Computed values

r2SCAN meta-GGA predicts that Ga6Pd4Ca (space group P-6m2) has a cell volume per atom of 17.0 A^3/atom. r2SCAN meta-GGA predicts that GaAsSe (space group Pbam) has a cell volume per atom of 25.8 A^3/atom. PET-OMat-S (machine-learned potential) predicts that In4AuLiSr2 (space group Amm2) has a cell volume per atom of 26.9 A^3/atom. rev-vdW-DF2 gives 3R-WS2 a cell volume per atom of 18.0 A^3/atom. Experiment gives it a volume of 17.74 Å³/atom (diffraction). PET-OMat-S (machine-learned potential) predicts that Pb3SnMn2 (space group Fmm2) (+1.2% biaxial strain in the (001) plane) has a cell volume per atom of 23.5 A^3/atom. r2SCAN meta-GGA predicts that Au2AgRhLa4 (space group R-3m) has a cell volume per atom of 26.0 A^3/atom. DFT (PBEsol) predicts that epsilon-SnAg3 (space group Pmmn) (+1.5% uniaxial strain along [010]) has a cell volume per atom of 18.2 A^3/atom. When unstrained SnAg3 (Pmmn) is measured, the volume is 18.49 Å³/atom (diffraction). r2SCAN meta-GGA gives LaWO4 (space group C2/c) (+2% biaxial strain in the (010) plane) a cell volume per atom of 13.9 A^3/atom. EAM (force field) predicts that MoTa2 (space group Cmcm) has a cell volume per atom of 17.1 A^3/atom. PET-OMAD-S (machine-learned potential) predicts that CoNbTa2Zr2 (space group C2/m) (-1% uniaxial strain along [001]) has a cell volume per atom of 18.1 A^3/atom. r2SCAN meta-GGA predicts that ScKTe4 (space group P4/nbm) has a cell volume per atom of 32.5 A^3/atom. DFT (PBEsol) gives GaInTi5C3 (space group R3m) a cell volume per atom of 13.2 A^3/atom. r²SCAN+U predicts that MnAuO3 (space group P21/m) has a cell volume per atom of 13.0 A^3/atom. r²SCAN+rVV10 predicts that La8GeSe4S3 (space group R-3m) has a cell volume per atom of 27.4 A^3/atom. r2SCAN meta-GGA predicts that Ti2MoAl (space group Fm-3m) has a cell volume per atom of 15.9 A^3/atom. MACE-MPA-0 (machine-learned potential) predicts that In3AsS3 (space group Cm) (-1.5% biaxial strain in the (010) plane) has a cell volume per atom of 28.4 A^3/atom. r2SCAN meta-GGA gives Sr3Si5 (space group Fdd2) a cell volume per atom of 25.6 A^3/atom. optB88-vdW predicts that ScGe (space group Cmcm) has a cell volume per atom of 19.3 A^3/atom. HSE06 hybrid DFT predicts that CuCo2Hf3 (space group P4/mmm) has a cell volume per atom of 15.9 A^3/atom. r2SCAN meta-GGA predicts that La4RuSi (space group C2/c) has a cell volume per atom of 29.4 A^3/atom. PET-OMat-S (machine-learned potential) predicts that In8Rh4Pd2SrBa (space group P2/m) has a cell volume per atom of 22.9 A^3/atom. EAM (force field) predicts that AlNiFeTi (space group F-43m) (+1.5% biaxial strain in the (001) plane) has a cell volume per atom of 14.0 A^3/atom. r2SCAN meta-GGA gives RaMg2RuH8 (space group P42/mmc) a cell volume per atom of 11.4 A^3/atom. r²SCAN+U+rVV10 predicts that MoFr2I6 (space group Fm-3m) has a cell volume per atom of 42.3 A^3/atom. r²SCAN+rVV10 gives MoCu2Te4 (space group I-42m) a cell volume per atom of 27.6 A^3/atom. r²SCAN+rVV10 gives CdLiNaSiSe4 (space group Pc) a cell volume per atom of 25.7 A^3/atom. r2SCAN meta-GGA predicts that Mo2PtN3 (space group P-6m2) has a cell volume per atom of 10.9 A^3/atom. PET-OMAD-S (machine-learned potential) predicts that Mg4TeO7 (space group R3) has a cell volume per atom of 12.2 A^3/atom. r2SCAN meta-GGA gives AgHgGa2O4 (space group P-6m2) a cell volume per atom of 12.6 A^3/atom. MACE-MPA-0 (machine-learned potential) predicts that TaRu (space group P4/mmm) (+0.5% biaxial strain in the (100) plane) has a cell volume per atom of 16.1 A^3/atom. Experimentally, unstrained TaRu (P4/mmm) has a volume of 15.96 Å³/atom (diffraction). r²SCAN+rVV10 gives C16H17CuNO4S (space group P-1) a cell volume per atom of 9.7 A^3/atom. r²SCAN+rVV10 gives PuScTl2Se4 (space group P2/m) a cell volume per atom of 27.8 A^3/atom.